DFT results

Formula, Space group, Case, observed, Method, Remark, Result
Sc2AlN3, I4/mmm, +3% uniaxial strain along [001], -, PBEsol, -, compression modulus 200 GPa
TiWAl6, P4/mmm, -, -, SCAN, -, density of electronic states g(E) within roughly 0.4 eV on either side of the Fermi level 0.301 states/eV per atom
RbNaI₂O₆, P2₁/c, -, -, r2SCAN, -, formation energy per atom -0.94 eV atom⁻¹
aluminium arsenide, -, -, volume 22.67 Å³/atom (diffraction), PBEsol, -, atomic volume 22.9 Å³ per atom
SnBiSbTe4, R3m, -, -, rev-vdW-DF2, doubtful: the gap is so narrow that the bands may be inverted, directional harmonic mean hole mass ⟨1/m_h*⟩⁻¹ 0.070 mₑ
NaCl-type strontium monoselenide, -, sheared by +4.5% between the [001] and [110] axes, -, PBEsol, -, mean nearest-neighbour (NN) spacing 3.098 Å; shortest bond length from Sr to its first coordination sphere 3.098 Å; d_max from Sr to its first coordination shell 3.098 Å
bismuth selenide bromide, Pnma, -, -, r2SCAN+D4, -, total (electronic + ionic) dielectric constant 35.0
ε-hafnium(II) hydride, -, -, -, r2SCAN, -, "density of electronic states g(E) within roughly 0.2 eV on either side of the Fermi level 0.166 states/eV per atom; average Fermi velocity 5.142 10⁵ m/s; direction-averaged Drude plasma frequency 4.080 eV; basal-plane Drude plasma energy ħω_p 4.080 eV; Drude plasma energy ħω_p along the c axis 4.082 eV; bulk resistivity × MFP, directional mean 18.95 10⁻¹⁶ Ω m²"